Simulation summary

Within r2SCAN+SOC, Mo2Nb2CN3 in P3m1, trigonal is found to have a cell volume per atom of 10.5 Å³/atom. In the lab, Ti (P63/mmc) shows a volume of 17.66 Å³/atom (diffraction). Within HSE06 hybrid DFT, α-Ti is found to have a cell volume per atom of 17.2 Å³/atom.